First-principles data

PuOI (space group #129); r2SCAN+rVV10; convex hull distance ΔE_hull 0.0 meV per atom; cohesion energy 5.38 eV atom⁻¹; volumetric mass density 8.64 g/cm³; formation energy with SOC -2.688 eV atom⁻¹ [measured: density 8.46 g/cm³ (tetragonal, PbFCl type)]
MnFeSb₆ (space group #12); r2SCAN+rVV10; shortest Fe–Sb bond length 2.51 Å; shortest Mn–Sb bond length 2.65 Å
LaScAgGa (space group #216); r²SCAN; density of electronic states at εF 0.75 per eV per atom
Ca₂RhZn₃ (space group #194); r²SCAN; avg. Bader charge (Ca) 1.30 e; avg. Bader charge (Rh) -1.35 e; avg. Bader charge (Zn) -0.42 e
C40 VSi₂, -1.2% strain applied along the [112̄0] axis; CHGNet 0.3.0 (machine-learned potential); volume per atom 12.7 A^3/atom [measured: unstrained VSi2 (P6422): volume 12.82 Å³/atom (diffraction)]
La2Cu7Zn2Al (space group P2/m); r²SCAN; ΔEf -0.26 eV atom⁻¹
CeHgV₂O₈ (space group #119); r²SCAN; effective hole mass parallel to the ab plane 5.7 m₀; hole effective mass along c 9.3 m₀
Pb₄CdSnS₆ (space group #10); GGA-PBEsol (remark: without LO-TO splitting); ω_max(Γ) 238 cm-1
InSe3 (space group P1); r2SCAN+rVV10; convex hull distance ΔE_hull 85 meV per atom; cohesion energy 3.02 eV atom⁻¹; volumetric mass density 5.08 g/cm³
Pt2SSe (space group P-4m2); PET-OMAD-S (machine-learned potential); ΔEf -0.36 eV atom⁻¹
ZrSe2 (space group P63mc); r2SCAN+rVV10 shifted to the HSE06 gap; real part of the refractive index at 589 nm with the electric field perpendicular to c 4.60; index of refraction for c-polarized light (589 nm) 3.43
AgCuIn₂Te₄ (space group #82), under 2 GPa pressure; HSE; frequency of the lowest Γ-point optical mode (negative values denote imaginary frequencies) 37.49 cm-1